NbVSe$_{8}$ in P422; r2SCAN; shear modulus: 37 GPa; Young's modulus: 90 GPa
BaInSb in Pnma; r²SCAN+rVV10; shear modulus: 18.4 GPa; Young's modulus: 46.4 GPa; Poisson ratio: 0.26; density: 5.73 g/cm³; hydrostatic bulk modulus: 32.3 GPa; universal anisotropy index: 0.31
nickel beryllide in Pm$\bar{3}$m; r2SCAN; shear modulus: 70.8 GPa; Young's modulus: 190 GPa; Poisson ratio: 0.34; density: 6.48 g/cm³; hydrostatic bulk modulus: 199 GPa; universal anisotropy index: 7.3; vs observed: Young's modulus = 186 GPa, density = 6.25 g/cm³ (B2)
Mn$_{2}$Al$_{2}$O$_{7}$ in P$\bar{1}$; r2SCAN; shear modulus: 140 GPa; Young's modulus: 351 GPa
MnGeTeO$_{6}$ in P$\bar{3}$1c; r²SCAN+U; shear modulus: 66.7 GPa; Young's modulus: 173 GPa; Poisson ratio: 0.29; density: 5.71 g/cm³; hydrostatic bulk modulus: 128 GPa; universal anisotropy index: 0.81
C16H12CuN4O4 in C2/c; r²SCAN+rVV10; shear modulus: 7.1 GPa; Young's modulus: 17.7 GPa; Poisson ratio: 0.24; density: 1.78 g/cm³; hydrostatic bulk modulus: 11.1 GPa; universal anisotropy index: 2.2
Ca$_{3}$FeScSi$_{3}$O$_{12}$ in Ia$\bar{3}$; r²SCAN+U; shear modulus: 84.3 GPa; Young's modulus: 213 GPa; Poisson ratio: 0.26; density: 3.68 g/cm³; hydrostatic bulk modulus: 149 GPa; universal anisotropy index: 0.06
La2Rh5InB2 in P4/mbm; r2SCAN; shear modulus: 52.8 GPa; Young's modulus: 142 GPa; Poisson ratio: 0.34; density: 9.74 g/cm³; hydrostatic bulk modulus: 153 GPa; universal anisotropy index: 0.07